Computed values

HfN2W (P-6m2, No. 187) by PBEsol -> lowest optical phonon at the zone centre (negative if imaginary) 130.4 cm⁻¹
ordered Hg0.5Zn0.5Se0.5Te0.5 (R3m, No. 160) by LDA -> lowest optical phonon at the zone centre (negative if imaginary) 26.15 cm⁻¹
Al2GaN3 (I-4m2, No. 119) by PBEsol -> lowest optical phonon at the zone centre (negative if imaginary) 210.6 cm⁻¹, mean lattice thermal conductivity at 300 K 118.5 W/(m K), lattice thermal conductivity across the c axis at 300 K 142.0 W/(m K), mean lattice thermal conductivity at 300 K with a single isotope of each element 123.9 W/(m K)
ordered SnS0.5Te0.5, sheet, +2% biaxial strain in its plane by PBE -> lowest optical phonon at the zone centre (negative if imaginary) -106.2 cm⁻¹
TiTa2Al (P4/mmm) by PET-OMAD-S (machine-learned potential) -> lowest optical phonon at the zone centre (negative if imaginary) 110.9 cm⁻¹
GeSc2 (P63/mmc, No. 194) by r2SCAN -> lowest optical phonon at the zone centre (negative if imaginary) 121.0 cm⁻¹
Ge2TaTi (Pmmm, No. 47) by PET-OMat-S (machine-learned potential) -> lowest optical phonon at the zone centre (negative if imaginary) 93.19 cm⁻¹
magnesium oxide (MgO), +1.2% biaxial strain in the (001) plane by PBEsol -> lowest optical phonon at the zone centre (negative if imaginary) 348.6 cm⁻¹
indium phosphide (InP), -0.75% uniaxial strain along [001] by PBEsol -> lowest optical phonon at the zone centre (negative if imaginary) 295.4 cm⁻¹, mean lattice thermal conductivity at 300 K 63.10 W/(m K), lattice thermal conductivity across the c axis at 300 K 63.02 W/(m K), lattice thermal conductivity along the c axis at 300 K 63.25 W/(m K), mean lattice thermal conductivity at 300 K with a single isotope of each element 63.75 W/(m K) [experiment: unstrained InP (F-43m): thermal conductivity 68 W/(m K) (300 K, handbook value); unstrained InP (zincblende, F-43m): thermal conductivity 70 W/(m K) (298 K)]
ScCdGe (P63mc) by PBEsol -> lowest optical phonon at the zone centre (negative if imaginary) 15.16 cm⁻¹
LiAlSi (F-43m) by LDA -> lowest optical phonon at the zone centre (negative if imaginary) 366.3 cm⁻¹
Mg2HgSSe2 (I-4m2) by PET-OMat-S (machine-learned potential) -> lowest optical phonon at the zone centre (negative if imaginary) 35.25 cm⁻¹
CaO3Sr2 (P-3m1, No. 164), -2.4% biaxial strain in the (0001) plane by rigid-ion Morse (force field) -> lowest optical phonon at the zone centre (negative if imaginary) 112.8 cm⁻¹
ordered InP0.75Sb0.25 (I-42m, No. 121) by LDA -> lowest optical phonon at the zone centre (negative if imaginary) 55.34 cm⁻¹
Os2GaP (P21) by MACE-MPA-0 (machine-learned potential) -> lowest optical phonon at the zone centre (negative if imaginary) 83.58 cm⁻¹
cubic cadmium fluoride, -0.8% biaxial strain in the (001) plane by PBEsol -> lowest optical phonon at the zone centre (negative if imaginary) 223.4 cm⁻¹, mean lattice thermal conductivity at 300 K 4.371 W/(m K), lattice thermal conductivity across the c axis at 300 K 4.373 W/(m K), lattice thermal conductivity along the c axis at 300 K 4.366 W/(m K), mean lattice thermal conductivity at 300 K with a single isotope of each element 4.384 W/(m K) [experiment: unstrained CdF2 (Fm-3m): thermal conductivity 4.3 W/(m K) (300 K), thermal conductivity 4.4 W/(m K) (300 K, steady-state longitudinal heat flow)]
C2HfTa (P4/mmm, No. 123) by MACE-MPA-0 (machine-learned potential) -> lowest optical phonon at the zone centre (negative if imaginary) 140.0 cm⁻¹
In2AlN2As (I-4m2) by PET-OMAD-S (machine-learned potential) -> lowest optical phonon at the zone centre (negative if imaginary) 65.68 cm⁻¹
alpha-beryllium chloride (Ibam, No. 72) by MACE-MPA-0+D3(BJ) (machine-learned potential) -> lowest optical phonon at the zone centre (negative if imaginary) 63.30 cm⁻¹
C4NbTa2V (P4/mmm, No. 123) by PBEsol -> lowest optical phonon at the zone centre (negative if imaginary) 146.5 cm⁻¹
ZnGeN2 (R-3m), -1.2% biaxial strain in the (0001) plane by PBEsol -> lowest optical phonon at the zone centre (negative if imaginary) 97.97 cm⁻¹, mean lattice thermal conductivity at 300 K 7.628 W/(m K), lattice thermal conductivity across the c axis at 300 K 9.208 W/(m K), lattice thermal conductivity along the c axis at 300 K 4.468 W/(m K), mean lattice thermal conductivity at 300 K with a single isotope of each element 7.790 W/(m K)
löllingite (iron diarsenide), +1.5% uniaxial strain along [100] by PBEsol -> lowest optical phonon at the zone centre (negative if imaginary) 125.2 cm⁻¹, mean lattice thermal conductivity at 300 K 34.60 W/(m K), mean lattice thermal conductivity at 300 K with a single isotope of each element 34.80 W/(m K)
hexagonal lithium peroxide, at 4.5 GPa by PBEsol -> lowest optical phonon at the zone centre (negative if imaginary) 147.8 cm⁻¹, mean lattice thermal conductivity at 300 K 9.007 W/(m K), lattice thermal conductivity across the c axis at 300 K 10.08 W/(m K), lattice thermal conductivity along the c axis at 300 K 6.862 W/(m K), mean lattice thermal conductivity at 300 K with a single isotope of each element 9.110 W/(m K)
AuIn2 (Fm-3m) by RPBE -> lowest optical phonon at the zone centre (negative if imaginary) 98.35 cm⁻¹